When LiNbN₂(010) surface [Pnma, orthorhombic] is calculated with r²SCAN, the surface energy is 0.7 J/m². When CoRhPd2As2 [P-4m2] is calculated with r²SCAN, the bulk modulus is 170 GPa. We ran r²SCAN+U on GaV2O4 [P2/c] and found that its largest atomic moment is 1.96 μB, its magnetisation is 0.00 T and its lead of parallel spins over the best other order is -135 meV per magnetic atom. We ran GGA-PBEsol on Ag₂CdSnS₂Se₂ [Fmm2, orthorhombic] and found that its lowest optical phonon at the zone centre (negative if imaginary) is 28.80 cm⁻¹. When VFe4Co [P4/mmm] is calculated with r²SCAN, the field gradient Vzz (V) is 0.94 ×10²¹ V/m², the field gradient's asymmetry (V) is 0.00, the quadrupole coupling size (V) is 1.19 MHz, the highest NQR line (V) is 0.255 MHz, the field gradient Vzz (Co) is -0.86 ×10²¹ V/m² and the field gradient's asymmetry (Co) is 0.00. We ran r²SCAN+SOC on BaIrP [Cmce, orthorhombic] and found that its density of states within about 0.4 eV of the Fermi level is 0.412 states/eV per atom. When Cu₄CoGe₂S₇ [C2, monoclinic] is calculated with r²SCAN, the hole mass (at 26° from [101]) is 0.43 m_e, the hole mass (along b) is 1.1 m_e and the hole mass (at 6° from [10−1]) is 6.9 m_e. We ran r²SCAN on MnIrGe [P6̄2m, hexagonal] and found that its states at Fermi level with spin-orbit coupling is 0.38 per eV per atom. We ran r²SCAN+rVV10 with HSE06 band edges on Fm-3m NiSi2(110) on Cmc21 Bi2SiO5(100) (remark: this method failed a lab check: a barrier's change between two metals on one substrate) and found that its hole barrier is 2.99 eV. We ran r²SCAN on NaCa3Si2N5 [C2/c] and found that its net moment is 0.0 μB per atom. We ran PBE+U on Rb₂Co₂O₃F₂ [Cm, monoclinic] and found that its volume is 19 Å³ per atom. We ran HSE on the Al_Ge defect in magnesium orthogermanate [Imma, orthorhombic] (remark: further charges may be stable) and found that its transition level above valence band (0/-1) is 1.00 eV and its transition level below conduction band (0/-1) is 3.92 eV. When ordered Rb₁.₅K₀.₅S [P4̄m2, tetragonal] (calculated at 300 K) is calculated with r²SCAN+rVV10, the median free path (heat carriers) is 31 nm, the median speed (heat carriers) is 1.7 km/s and the median lifetime (heat carriers) is 16 ps. We ran HSE on ZrCoGe [P4/nmm, tetragonal] and found that its lowest optical phonon at the zone centre (negative if imaginary) is 125.8 cm⁻¹. We ran r²SCAN+U on LiNiF₄ [P2₁/c, monoclinic] and found that its hole mass (at 11° from c) is 1.6 m_e, its hole mass (along b) is 3.8 m_e and its hole mass (at 11° from the normal to the bc plane) is 5.7 m_e. We ran rev-vdW-DF2 on 2H-TaSe2 [P63/mmc] (+1.2% uniaxial strain along [1-100]) and found that its calculated band gap is 0.0 eV. In the lab, unstrained TaSe2 (P63/mmc) shows a band gap of 0 eV (a metal, no gap). We ran r²SCAN on Mg₄Ag₅In [R3̄m, rhombohedral] (slab: large) and found that its adsorption energy of H by r2SCAN is -0.074 eV, its adsorption energy of CO by r2SCAN is -0.46 eV and its adsorption energy of H less that of CO by r2SCAN is 0.38 eV. We ran r²SCAN on Zr4CN3 [C2/m] and found that its energy of formation is -1.7 eV per atom. We ran r²SCAN on BaNi₅ [P6/mmm, hexagonal] and found that its net moment is 0.4 μB per atom. We ran r²SCAN+rVV10 on ScNpBr₆ [C2/m, monoclinic] and found that its electron mass (at 2° from [101]) is 0.61 m_e, its electron mass (along b) is 1.9 m_e and its electron mass (along [10−1]) is 7.2 m_e. We ran r²SCAN+rVV10 on Fm3̄m NbN(100) grown on Fm3̄m MgO(100) (remark: this method failed a lab check: work of separation) and found that its work of separation is 0.650 J/m². We ran a dielectric-dependent hybrid with spin–orbit coupling on PbTiO₃/AgSbO₃, (001) orientation, at the in-plane lattice constant of SrTiO₃ and found that its hole barrier from the first layer into the second is 0.506 eV, its calculated first layer's gap is 2.410 eV and its calculated second layer's gap is 0.999 eV. When the F_O defect in NaAlSiO₄ [Pca2₁, orthorhombic] (Wyckoff position 4a (-0.01, 0.62, 0.71)) is calculated with r²SCAN with HSE06 band edges (remark: further charges may be stable), the transition level above valence band (+1/-1) is 5.06 eV and the transition level below conduction band (+1/-1) is 1.46 eV. When Au₃NbSeTe₃ [R3m, rhombohedral] is calculated with HSE, the calculated band gap is 1.6 eV.